compound, symmetry, case, method, remark, result, experimental value
La₅PTe₄, I4/mmm, -, r²SCAN+rVV10, -, elastic constant C11 101 GPa; elastic constant C12 63.8 GPa; elastic constant C13 24.6 GPa; elastic constant C33 134 GPa; elastic constant C44 16.8 GPa; elastic constant C66 73.5 GPa, -
platinum manganese (MnPt), Pmma, -, DFT (LDA), doubtful: it includes the strain energy of another functional's geometry, enthalpy of formation 0.01 eV atom⁻¹, -
Br₆Na₂U, P3̄m1, -, r²SCAN+U, -, electron effective mass mn* (density of states) 12 m_0; conduction-band effective DOS at 300 K 1e+21 cm^-3; spacing of the two lowest conduction bands in the spin channel of the CBM 0.02 eV; separation between the spin-up and spin-down conduction band minima 1.04 eV; hole eff. mass 21 m_0; density of states effective mass of holes 10 m_0, -
barium orthogermanate (Ba₂GeO₄), I4/mmm, +1% uniaxial strain along [001], DFT-PBEsol, -, lowest zone-centre optic mode frequency (negative when imaginary) 101.2 cm⁻¹, -
Na2PbGeBr6, R3, -, r²SCAN+rVV10, -, electric field gradient Vzz at Pb 0.94 ×10²¹ V/m²; η of the EFG at Pb 0.00; electric field gradient Vzz at Ge -0.15 ×10²¹ V/m²; η of the EFG at Ge 0.00; absolute value of the nuclear quadrupole coupling constant of germanium 0.713 MHz; max. NQR freq. (Ge) 0.119 MHz, -
orthorhombic CaZrO3, Pnma, -, DFT (r2SCAN), -, modulus of elasticity in shear 93.6 GPa; E-modulus 236 GPa; Poisson ratio 0.26; density ρ 4.62 g/cm^3; incompressibility K 163 GPa; AU 0.05, "Young's modulus = 180 GPa (ceramic), density = 4.621 g/cm³ (perovskite type, X-ray cell volume), bulk modulus = 154 GPa (high-pressure diffraction)"
CaBi2S4, R-3m, -, DFT (LDA), -, cell volume per atom 23.8 Å³ per atom, -
CH₆CdCl₃N₃, Pnma, -, r²SCAN+rVV10, -, electric field gradient Vzz at Cd 1.91 ×10²¹ V/m²; η of the EFG at Cd 0.65; electric field gradient Vzz at C 2.73 ×10²¹ V/m²; η of the EFG at C 0.01, -
AgCuHgSe₄Si, I4̄, "(001)-oriented surface, Cu (out of AgCu) termination above 2 Se, from the bulk band edges", hybrid DFT (HSE06), -, conduction band minimum below the vacuum level 4.63 eV, -
CuLi₇N₄Sr₂, Imm2, -, DFT (r2SCAN), -, first-neighbor distance r(Cu–N) 1.85 Å; first-neighbor distance r(Li–N) 1.86 Å; first-neighbor distance r(Sr–N) 2.62 Å, -
lithium gallate (LiGaO₂), Cm, -, DFT (r2SCAN), -, bulk modulus B 99 GPa, -
"amorphous As-S-Sb (31 at.% S and 30 at.% Sb, balance As)", -, -, r²SCAN+rVV10, a learned potential made the glass, density ρ 4.538 g/cm^3; E-modulus 22.7 GPa; CN_avg 2.75; average bond distance 2.537 Å; ΔEf -0.0130 eV atom⁻¹, -
CaIn₄LaNi₂, Amm2, -, DFT (r2SCAN), -, bulk modulus B 68 GPa, -
Mo₂Ni₃O₁₁Te, C2/m, -, r²SCAN+U, -, elastic constant C11 189 GPa; elastic constant C12 88.9 GPa; elastic constant C13 67.3 GPa; elastic constant C22 189 GPa; elastic constant C23 66.2 GPa; elastic constant C33 156 GPa, -
Cl₃CrHg, R3̄, -, r²SCAN+U+rVV10, -, enthalpy of formation -1.06 eV atom⁻¹, -
C24H34O2S2, P-1, -, r²SCAN+rVV10, -, conduction-band effective mass 8.70 m_0, -